{"compound": "cubic zinc thioindate", "space_group": "Fd-3m, #227", "method": "r2SCAN", "magnetization M [μ_B/atom]": 0.00}
{"compound": "hexagonal zirconium(III) nitride (ZrN)", "space_group": "P-62m, #189", "system": "constrained to the ZrO lattice", "method": "PBEsol", "D(E) averaged from about 0.2 eV below to about 0.2 eV above E_F [states/eV per atom]": 0.590, "directionally averaged bare plasma frequency [eV]": 3.369, "free-carrier plasma energy in the ab plane [eV]": 2.757, "Drude plasma energy ħω_p along the c axis [eV]": 4.341, "directionally averaged resistivity–mean free path product [10⁻¹⁶ Ω m²]": 13.36, "ρλ perpendicular to the c-axis [10⁻¹⁶ Ω m²]": 18.75, "experiment": "ZrN (Fm-3m): plasma energy = 8.08 eV (film, Drude-Lorentz fit to a published dielectric function), plasma energy = 8.07 eV (film, 295 K, Drude-Lorentz fit to published optical spectra)"}
{"compound": "monoclinic EuNiGe", "space_group": "P21/c, #14", "method": "r2SCAN", "K_0 [GPa]": 62}
{"compound": "monoclinic Rb4K2Fe2O5", "space_group": "C2/m, #12", "method": "r2SCAN+U and HSE06", "vibrational frequency with the highest IR intensity [cm^-1]": 585, "band strength A of the most intense IR absorption [km/mol]": 1192, "total infrared intensity [km/mol]": 4172, "highest polar longitudinal optical phonon frequency [cm^-1]": 706}
{"compound": "I4/mmm Pa(110) on F-43m CdSe(111)A", "method": "r2SCAN+rVV10", "minimum distance across the interface d_min [Å]": 2.82, "interface dipole Δ [eV]": -0.61}
{"compound": "monoclinic Pd3Ag2Se2", "space_group": "C2/m, #12", "method": "r2SCAN", "D(E_F) [per eV per atom]": 0.38}
{"compound": "monoclinic yttrium pentaphosphide (YP5)", "space_group": "P21/m, #11", "method": "r2SCAN", "number of electrons in occupied 4d states per Y atom": 1.8, "Y 4d-band center vs. VBM (occupied states) [eV]": -2.75, "number of electrons in occupied 3p states per P atom": 3.5, "P 3p-band center vs. VBM (occupied states) [eV]": -3.80}
{"compound": "cubic ZrO2(111)/orthorhombic Na2PtO2(001) interface", "method": "r2SCAN+rVV10 with HSE06 band edges", "valence band offset E_v(ZrO2) − E_v(Na2PtO2) [eV]": -1.84, "conduction band offset E_c(ZrO2) − E_c(Na2PtO2) [eV]": -0.04}
{"compound": "monoclinic GaSnIrS2", "space_group": "Cm, #8", "method": "r2SCAN shifted to the HSE06 gap", "refractive index n (λ → ∞)": 3.26, "high-frequency dielectric constant ε_∞": 10.6, "refractive index n (λ = 589 nm)": 3.83, "Δn(λ → ∞)": 0.185, "optical birefringence at 589 nm": 0.312, "direct optical absorption onset E_onset at 1 μm⁻¹ [eV]": 1.51}
{"compound": "orthorhombic ordered Mg0.5Zn0.5Se", "space_group": "Pna21, #33", "system": "lithium incorporated on the magnesium sublattice, at the defect's most favorable μ limit", "method": "r2SCAN+rVV10 with HSE06 band edges", "remark": "further charges may be stable", "formation energy with the Fermi level at midgap [eV]": 0.00}
{"compound": "monoclinic SrRuSi2", "space_group": "P21/m, #11", "system": "(010)-oriented surface, 8.1 Å thin film", "method": "HSE12s", "D(E) averaged from about 0.2 eV below to about 0.2 eV above E_F [states/eV per atom]": 0.498}
{"compound": "orthorhombic Ca5Al2P6", "space_group": "Pbam, #55", "system": "silicon incorporated on the phosphorus sublattice, 4h position, fractional coordinates 0.01, 0.41, 0.5", "method": "r2SCAN with HSE06 band edges", "number of unpaired electrons in the +1 charge state": 0.00, "number of unpaired electrons in the 0 charge state": 1, "number of unpaired electrons in the -1 charge state": 0.00}
{"compound": "olivine-type CaCoGeO4", "method": "r2SCAN+U", "effective mass of electrons [mₑ]": 0.42}
{"compound": "tetragonal NaCr2CmO8", "space_group": "I-4m2, #119", "method": "r2SCAN", "average volume per atom [Å^3/atom]": 13.8}
{"compound": "AgHg2InSe4", "space_group": "Cm", "system": "electrons", "method": "r2SCAN with spin–orbit coupling", "remark": "The undoped crystal's own electrons and holes change the coefficient by 10 μV/K or more up to 10¹⁸ per cm³ at 300 K, up to 10¹⁹ at 600 K and up to 10¹⁹ at 900 K, and the second set's often at heavier doping and lower temperature too. Those values hang on the gap, and on giving electrons and holes the same relaxation time. r2SCAN usually makes a gap too narrow. HSE06 gives these bands a gap of 0.23 eV", "thermoelectric power (TEP) at 600 K with doping of 1e+18 per cubic centimetre [μV/K]": -40, "thermoelectric power (TEP) at 600 K with doping of 1e+19 per cubic centimetre [μV/K]": -65, "thermoelectric power (TEP) at 600 K with doping of 1e+20 per cubic centimetre [μV/K]": -43}
{"compound": "Ac5Mo2O12", "space_group": "C2/m", "method": "r2SCAN+U", "calculated energy gap [eV]": 0.00}